YMn₂CmO₃Te₂ in No. 21; r²SCANh; maximum magnetic moment on an individual atom 6.43 μ_B; magnetization 0.00 T; E(lowest non-FM order) − E(FM) -123 meV per magnetic atom
magnesium orthotellurate (Mg₃TeO₆) in No. 148, hydrogen interstitial (Hᵢ); DD-RSH-CAM; (+1/-1) transition level above the valence band 5.86 eV; (+1/-1) transition level below the conduction band 1.37 eV
In₂MgSc₉ in No. 123; DFT (r2SCAN); C11 97.2 GPa; C12 42.9 GPa; C13 41.4 GPa; C33 100 GPa; C44 49.1 GPa; C66 51.3 GPa
Br₆NaRb₂Y in No. 14; r²SCAN+rVV10 shifted to the HSE06 gap; photon energy at which the direct absorption coefficient reaches 1 μm⁻¹ 5.81 eV; calculated absorption onset energy minus bandgap 0.07 eV; photon energy at which the direct absorption coefficient reaches 10 μm⁻¹ 5.89 eV; 589 nm absorption coefficient due to k-conserving transitions 0.00 per μm; ideal solar cell efficiency η (thickness L = 0.5 μm, direct absorption) 0.0 %
K3Ag3As2 in R-3m, holes; r²SCAN+SOC; peak thermoelectric power factor per relaxation time at 300 K for a thermopower magnitude of 100 μV/K or more 5.9 ×10¹⁰ W/(m K² s)
C₂₂H₃₂CoN₂O₁₀ in No. 1; r²SCAN+rVV10 shifted to the HSE06 gap; n(0) 1.64; electronic dielectric constant 2.68; n(589 nm) 1.66; Δn (long-wavelength limit) 0.135; Δn(589 nm) 0.146; Vd 48
BeCdTe₂ in No. 122; r²SCAN and r²SCAN+rVV10; electronic dielectric constant 7.36; ionic dielectric constant 2.55; RI 2.71; birefringence Δn 0.088; below-bandgap Fresnel reflectance 0.213; electronic part of the polarisability (αel) 18.0 Å³ per formula unit
Nb₂S₂Se₄Ta in No. 8; r²SCAN+rVV10; incompressibility 48 GPa
Cs2InCl5 in I4mm, neutral Cl vacancy (5-fold site), 32-atom cell, from the pure elements; WC (remark: doubtful: it includes the strain energy of another functional's geometry); formation energy E_f 3.00 eV
GaAl3N2Bi2 in Cmm2; DFT-LDA; lowest optical phonon frequency at Γ (imaginary shown as negative) -84.95 cm-1
CoNb₂Pt₅ in No. 38; DFT (r2SCAN); C11 395 GPa; C12 160 GPa; C13 183 GPa; C22 449 GPa; C23 170 GPa; C33 426 GPa
Zn2SnSiAs4 in I-4; DFT (r2SCAN); shear modulus G 41 GPa; Young's modulus (Y) 102 GPa
Ag in Fm-3m; DFT (r2SCAN); direction-averaged coefficient of linear thermal expansion (CLTE) at 300 K 20.0 ×10⁻⁶ K⁻¹; fully quasi-harmonic thermal expansion coefficient at 300 K 24.0 ×10⁻⁶ K⁻¹; Grüneisen parameter γ at 300 K 2.59; thermal pressure slope αV·KT at 300 K 6.1 MPa/K; zero-point volume expansion 0.48 % of volume; equilibrium volume at 300 K 17.63 Å³ per atom; vs measured: linear thermal expansion coefficient 18.9 10⁻⁶/K (293 K), Grüneisen parameter 2.4 (300 K, nominal value), volume 16.87 Å³/atom (diffraction)
magnesium zirconate (MgZrO₃) in No. 167; DFT (PBEsol); lowest optical phonon frequency at Γ (imaginary shown as negative) -197.7 cm-1; one-third of the trace of the high-frequency dielectric tensor 4.484; polarization-averaged long-wavelength refractive index 2.118; birefringence Δn (ne − no) 0.030
Cu₂P₇ in No. 12, conduction electrons; HSE06+SOC; Seebeck coefficient at 900 K and a carrier concentration of 1e+18 cm⁻³ -654 μV K⁻¹; Seebeck coefficient at 900 K and a carrier concentration of 1e+19 cm⁻³ -458 μV K⁻¹; Seebeck coefficient at 900 K and a carrier concentration of 1e+20 cm⁻³ -265 μV K⁻¹; Seebeck coefficient at 900 K and a carrier concentration of 1e+21 cm⁻³ -100 μV K⁻¹
C₂₇H₂₉NO₆S in No. 1; r²SCAN+rVV10; mean net atomic charge of C from Bader analysis 0.14 e; mean net atomic charge of H from Bader analysis 0.07 e; mean net atomic charge of O from Bader analysis -1.21 e; mean net atomic charge of N from Bader analysis -1.11 e; mean net atomic charge of S from Bader analysis 2.59 e